- K2ScTe3O12 (space group R-3m): HSE calculated spin-resolved band gap (one channel) 3.85 eV
- strontium lanthanum niobium nitride Sr$_{2}$LaNbN$_{4}$ (space group Pmn2$_{1}$, no. 31): r2SCAN shifted to the HSE06 gap calculated E$_{onset}$ − E$_{g}$ 0.42 eV, direct absorption onset at α = 10 μm⁻¹ 3.50 eV, direct absorption coefficient at 589 nm 0.00 per μm, η$_{max}$ of an ideal 0.5 μm thick solar cell (direct transitions only) 3.4 %
- Zr6RhAl2 (space group P-62m): HISS mean density of states in a window of roughly ±0.4 eV centred on E$_{F}$ 0.772 states/eV per atom
- PbSb2O6 (space group P-31m): HSE average volume per atom 15 Å³ per atom [measured: volume 14.54 Å³/atom (diffraction)]